Within DFT-HSE06, tetragonal K<sub>2</sub>Na<sub>4</sub>Zn<sub>2</sub>O<sub>5</sub> in P4<sub>2</sub>/mnm, no. 136 is found to have a computed least direct gap of 2.77 eV.

Within GW (G0W0@r2SCAN), rhombohedral molybdenum(III) oxide in R-3c, no. 167 is found to have a computed least direct gap of 1.98 eV, a computed band gap with spin-orbit coupling of 1.90 eV, a quasiparticle weight at valence top of 0.72 and a quasiparticle weight at conduction bottom of 0.71.

Within DFT-HSE06, SnVBr4 in P2/m is found to have a computed least direct gap of 2.69 eV and a computed band gap with spin-orbit coupling of 2.65 eV.

orthorhombic Ba<sub>3</sub>CaSe<sub>4</sub> in Cmmm, no. 65 was studied in r2SCAN+rVV10, where its computed least direct gap equals 2.26 eV.

As measured, ThOSe (P4/nmm) has a band gap of 1.65 eV (single crystal, single-crystal optical absorption). tetragonal thorium oxyselenide in P4/nmm, no. 129 was studied in PBE0, where its computed least direct gap equals 2.21 eV.

Measurements on Y3Ga5O12 (Ia-3d) find an optical gap of 5.93 eV (8 K, host exciton peak). yttrium gallium garnet (Y<sub>3</sub>Ga<sub>5</sub>O<sub>12</sub>) (based on the r2SCAN crystal structure) was studied in B3LYP, where its computed least direct gap equals 5.70 eV.

Within r2SCAN+U, monoclinic MgV<sub>2</sub>O<sub>2</sub>F<sub>6</sub> in C2, no. 5 is found to have a computed least direct gap of 1.57 eV.

Within r2SCAN+U, triclinic MnGaV<sub>2</sub>O<sub>8</sub> in P-1, no. 2 is found to have a computed least direct gap of 1.78 eV and a computed band gap with spin-orbit coupling of 1.78 eV.

In experiments on ZnSnO3 (R-3), the band gap is 3.7 eV (powder, optical absorption). In experiments on ZnSnO3 (phase not stated), the band gap is 3.5 eV (1e+20 carriers per cm³). rhombohedral zinc metastannate in R-3c, no. 167 was studied in DFT-HSE06, where its computed least direct gap equals 3.15 eV, its computed band gap with spin-orbit coupling equals 3.15 eV and its computed least direct gap with spin-orbit coupling equals 3.15 eV.

Within r2SCAN+U, orthorhombic Na<sub>3</sub>PuO<sub>4</sub>(OH)<sub>2</sub> in Fdd2, no. 43 is found to have a computed least direct gap of 2.57 eV and a computed band gap with spin-orbit coupling of 2.04 eV.

Within DFT-HSE06, tetragonal PmOCl in P4/nmm, no. 129 (remark: 4f levels left out) is found to have a computed least direct gap of 6.13 eV.

In experiments on LuTaO4 (phase not stated), the density is 9.75 g/cm³. tetragonal lutetium tantalate in I4<sub>1</sub>md, no. 109 was studied in DFT-HSE06, where its computed least direct gap equals 5.27 eV, its computed band gap with spin-orbit coupling equals 4.95 eV, its density equals 9.08 g/cm³ and its energy above competing phases equals 75 meV/atom.